According to GGA-PBEsol, YB [P21/m] has an average volume per atom of 17.8 Å3/atom.
At the GGA-PBEsol level, half-Heusler titanium nickel tin [F-43m] shows an average volume per atom of 16.9 Å3/atom. Experiment gives TiNiSn (F-43m) a volume of 17.47 Å³/atom (diffraction).
According to DFT-LDA, ScAgSe2 [R3m] (-1.5% uniaxial strain along [0001]) has an average volume per atom of 22.2 Å3/atom.
At the PET-OMAD-S (machine-learned potential) level, Sn6GeSi3 [R3m] (+3% biaxial strain in the (0001) plane) shows an average volume per atom of 29.8 Å3/atom.
According to GGA-PBEsol, GaInSTe2 [Cc] (-1.5% biaxial strain in the (001) plane) has an average volume per atom of 29.6 Å3/atom.
According to r²SCAN, Ru19La5P12 [P-62m] has an average volume per atom of 15.4 Å3/atom.
At the MACE-MPA-0 (machine-learned potential) level, Zn2GeAs3 [Cm] shows an average volume per atom of 23.6 Å3/atom.
According to r2SCAN+U, CrPbLiO4 [Imma] has an average volume per atom of 12.2 Å3/atom.